According to r2SCAN+rVV10, La4SiPSe2 (P2/m) (remark: metallic, and in good metals electrons carry most of the heat) has a bulk over shear modulus of 1.71, a longitudinal sound speed of 4.74 km/s, a transverse sound speed of 2.72 km/s, a mean sound speed of 3.02 km/s, a Debye temperature of 294 K and a minimum lattice thermal conductivity of 0.60 W/(m K).

At the BEEF-vdW level, LaPtAs (I41md) shows an elastic constant C33 of 176.8 GPa, an elastic constant C44 of 30.53 GPa, a Poisson's ratio (Hill average) of 0.341, a longitudinal speed of sound in a polycrystal of 3.882 km/s, a transverse speed of sound in a polycrystal of 1.906 km/s and an elastic Debye temperature of 223.2 K.

According to DFT-r2SCAN, MnPtCuGa (F-43m) has an electrons per atom (filled shells, Ga 4s) of 1.3, a band centre from the Fermi level (filled shells, Ga 4s) of -7.58 eV, an electrons per atom (filled shells, Ga 4p) of 2.8 and a band centre from the Fermi level (filled shells, Ga 4p) of -4.09 eV.

At the DFT-r2SCAN level, ScTi6Sn4 (R-3m) shows a states at the Fermi level of 0.70 per eV per atom.

According to DFT-r2SCAN, La4Rh3Ga16 (P4/mmm) has a resistivity times mean free path along worst axis of 76.3 ×10⁻¹⁶ Ω m².

At the DFT-r2SCAN level, Ir6Zn5Ga (Immm) shows a volume of 13.6 Å³ per atom.

According to DFT-r2SCAN, ZrRu on diamond(001) has an interface energy of 3.22 J/m².

At the r2SCAN+U level, K2FeF6 (C2/m) shows an energy above hull of 0.0 meV/atom and a density of 3.25 g/cm³.

At the DFT-r2SCAN level, BiO2 (Fm-3m) shows an energy of formation of -0.91 eV per atom.

According to r2SCAN with spin–orbit coupling, conduction-band electrons in SmCuP2 (I4/mmm) (remark: The undoped crystal's own electrons and holes change the coefficient by 10 μV/K or more up to 10²¹ per cm³ at 300 K, up to 10²¹ at 600 K and up to 10²¹ at 900 K, and the second set's often at heavier doping and lower temperature too. Those values, of which some even have their sign reversed, hang on the overlap, and on giving electrons and holes the same relaxation time. r2SCAN can close a real gap. In the DFT code and without spin-orbit coupling, HSE06 gives these bands no gap) has a Seebeck coefficient at 600 K (doping 1e+18 per cm³) of -5 μV/K, a Seebeck coefficient at 600 K (doping 1e+19 per cm³) of -5 μV/K, a Seebeck coefficient at 600 K (doping 1e+20 per cm³) of -4 μV/K and a Seebeck coefficient at 600 K (doping 1e+21 per cm³) of 2 μV/K.

According to DFT-r2SCAN, amorphous Ti51Hf26Nb18Al5 (remark: a learned potential made the glass; some cells are partly ordered; this method failed its lab check) has a total thermal conductivity (100 K) of 1.83 W/(m K), a total thermal conductivity (150 K) of 2.60 W/(m K), a total thermal conductivity (200 K) of 3.34 W/(m K), a total thermal conductivity (250 K) of 4.08 W/(m K), a total thermal conductivity (400 K) of 6.33 W/(m K) and a total thermal conductivity (500 K) of 7.87 W/(m K).

At the DFT-r2SCAN level, ordered BaGe0.5Si1.5O5 (P21) shows a hole mass (along c) of 3.4 m_e, a hole mass (along b) of 13 m_e and a hole mass (normal to the bc plane) of 24 m_e.

According to r2SCAN+rVV10 with HSE06 band edges, P vacancy in MgSnAsP (I212121) (in the growth that favours it most) has a formation energy with Fermi level in mid gap of 1.89 eV.

At the HISS+SOC level, tantalum(III) nitride (P-62m) shows a volume of 11.1 Å³ per atom. In experiments on it, the volume is 11.34 Å³/atom (diffraction).

According to r2SCAN+rVV10, Ag5AuTe6 (C2/m) has a resistivity times mean free path along worst axis of 20.5 ×10⁻¹⁶ Ω m².

At the r2SCAN+rVV10 level, Cs2TeCl6(110) [Fm-3m] with an AgInSe2(110) [I-42d] overlayer shows a work of separation of 0.276 J/m², a shortest distance across of 2.47 Å and an interface dipole of 0.863 eV.

At the r2SCAN+rVV10 level, Ca3C3Te (P-6m2) shows a volume of 20.2 Å³ per atom.

According to r2SCAN+rVV10, CsPaN2 (R-3m) has a volume of 19.9 Å³ per atom.

According to DFT-r2SCAN, Ti4NiGaN2 (P-6m2) has a shear modulus of 90.9 GPa, a Young's modulus of 234 GPa, a Poisson ratio of 0.29, a density of 5.85 g/cm³, a hydrostatic bulk modulus of 182 GPa and a universal anisotropy index of 0.11.

At the r2SCAN with spin–orbit coupling level, positive charge carriers (holes) in YZn3N3 (P63/mmc) (remark: The undoped crystal's own electrons and holes change the coefficient by 10 μV/K or more up to 10¹⁸ per cm³ at 900 K, and the second set's often at heavier doping and lower temperature too. Those values hang on the gap, and on giving electrons and holes the same relaxation time. r2SCAN usually makes a gap too narrow. HSE06 gives these bands a gap of 1.84 eV) shows a highest power factor over relaxation time (300 K) of 11 ×10¹⁰ W/(m K² s), a highest power factor over relaxation time (600 K) of 24 ×10¹⁰ W/(m K² s) and a highest power factor over relaxation time (900 K) of 34 ×10¹⁰ W/(m K² s).

According to r2SCAN+D3(BJ)-ATM+SOC, HgZn2SSe2 (Imm2) (remark: doubtful: it includes the strain energy of another functional's geometry) has an energy of formation of -0.66 eV per atom.

According to r2SCAN+rVV10, amorphous Si36As24Te40 (remark: a learned potential made the glass) has a harmonic heat capacity (500 K) of 0.304 J/(g K) and a harmonic heat capacity (600 K) of 0.307 J/(g K).

According to DFT-r2SCAN, NaLuS2 (R-3m) has a hole mass (in the ab plane) of 0.60 m_e and a hole mass (along c) of 4.5 m_e.

According to DFT (LDA), ordered MnCo2Si0.5Ge0.5 (P4/nmm) (2 + 2 superlattice) has a density of states within about 0.4 eV of the Fermi level of 0.512 states/eV per atom, a spin polarisation near the Fermi level of 19.37 %, a shear modulus (Hill average) of 115.2 GPa, a Young's modulus (Hill average) of 300.4 GPa, a largest spin moment on one atom of 2.950 μB and a magnetocrystalline anisotropy (positive for an easy axis) of 0.003 meV/atom.

At the r2SCAN with spin–orbit coupling level, Cu2HgGeSe2S2 (Fmm2) (remark: The undoped crystal's own electrons and holes change the coefficient by 10 μV/K or more up to 10¹⁸ per cm³ at 300 K, up to 10¹⁹ at 600 K and up to 10²⁰ at 900 K, and the second set's often at heavier doping and lower temperature too. Those values, of which some even have their sign reversed, hang on the gap, and on giving electrons and holes the same relaxation time. r2SCAN usually makes a gap too narrow. HSE06 gives these bands a gap of 0.81 eV) shows a undoped conductivity over relaxation time (c, 300 K) of 0.041 ×10¹⁸ per Ω m s, a undoped conductivity over relaxation time (c, 600 K) of 0.64 ×10¹⁸ per Ω m s and a undoped conductivity over relaxation time (c, 900 K) of 1.9 ×10¹⁸ per Ω m s.

At the HSE06 with spin–orbit coupling level, conduction-band electrons in YBi2O4F (P4/mmm) shows a Seebeck coefficient at 900 K (doping 1e+18 per cm³) of -489 μV/K, a Seebeck coefficient at 900 K (doping 1e+19 per cm³) of -294 μV/K and a Seebeck coefficient at 900 K (doping 1e+20 per cm³) of -123 μV/K.

According to r2SCAN+rVV10, Tl3Y3TiS8 (R-3m) has a volume of 26.0 Å³ per atom.

According to r2SCAN+rVV10, Rb3Sc2TiSe6 (C2/m) has a site moments (Ti) of 0.84 μB.

At the DFT-r2SCAN level, CuAl3As2Se2 (P-4m2) shows an energy of formation of -0.68 eV per atom.

According to DFT-r2SCAN, Mg3Ni2Ga (Fd-3m) has a nearest neighbours (Ni–Ga) of 2.45 Å and a nearest neighbours (Mg–Ni) of 2.75 Å.

At the DFT-HSE06 level, CoAg3Cu2 (C2/m) (remark: doubtful: it includes the strain energy of another functional's geometry) shows an energy of formation of 0.12 eV per atom.

At the DFT-r2SCAN level, CaLa5In3 (P-62m) shows an energy of formation of -0.52 eV per atom.